| formula | symmetry | case | functional | result | measured |
|---|---|---|---|---|---|
| WAlO4 | C2/m | Ir-on-Al substitution (Ir_Al), 1-in-8 replacement | HSE06 | computed widest gap near the Fermi level 1.914 eV; computed gap between filled and empty levels 1.914 eV | - |
| CdZn3S2Se2 | R3m | In-on-Zn substitution (In_Zn) (next to 4 S), 1-in-12 replacement | HSE06 | computed widest gap near the Fermi level 1.743 eV; computed gap between filled and empty levels 0.000 eV | - |
| alpha-lithium oxide | - | - | MS-B86bl | computed widest gap near the Fermi level 5.466 eV; computed gap between filled and empty levels 5.466 eV | band gap = 8.0 eV |
| K2LiSb | Cmcm | - | HSE06 | computed widest gap near the Fermi level 1.368 eV; computed gap between filled and empty levels 1.368 eV | - |
| LiGaO2 (lithium gallate) | I-42d | neutral O vacancy (V_O), 32 atoms/cell | r²SCAN+rVV10 | computed widest gap near the Fermi level 3.266 eV; computed gap between filled and empty levels 3.266 eV | undoped LiGaO2 (Pna21): band gap = 5.2 eV |
| Bi3AsS3 | P21/m | Ge substituting for As, 1 in 4 | LDA | computed widest gap near the Fermi level 0.372 eV; computed gap between filled and empty levels 0.000 eV | - |
| InGaPSb | P3m1 | Te-on-Sb substitution (Te_Sb), 1-in-9 replacement | HSE06 | computed widest gap near the Fermi level 0.555 eV; computed gap between filled and empty levels 0.000 eV | - |
| In4GaAl3N8 | Cm | neutral In vacancy (V_In) (site 4 of 4), 32 atoms/cell | HISS | computed widest gap near the Fermi level 1.430 eV; computed gap between filled and empty levels 1.430 eV; net spin moment of the cell 3 μB; largest spin moment on one atom 0.720 μB | - |